Computed values

crystal, space group, case, method, result
GaAl(BO3)2, R-3, pH: 7, "a Pourbaix diagram (r2SCAN, with tabulated energies of ions and oxides)", driving force to decompose in water at pH 7 and 1.23 V 0.08 eV per atom; share of its atoms other than O and H that dissolve or leave as gas at pH 7 and 1.23 V 50 %
CuZnSe2, P3m1, pH: 7, "a Pourbaix diagram (r2SCAN, with tabulated energies of ions and oxides)", "driving force to decompose in water at pH 7 and 1.23 V 2.35 eV per atom; share of its atoms other than O and H that dissolve or leave as gas at pH 7 and 1.23 V 75 %; volume of the solids with oxygen that it turns into at pH 7 and 1.23 V, over its own 0.2"
Na2Pb2(SO4)3, I2_13, pH: 7, "a Pourbaix diagram (r2SCAN, with tabulated energies of ions and oxides)", "driving force to decompose in water at pH 7 and 1.23 V 0.11 eV per atom; share of its atoms other than O and H that dissolve or leave as gas at pH 7 and 1.23 V 71 %; volume of the solids with oxygen that it turns into at pH 7 and 1.23 V, over its own 0.3"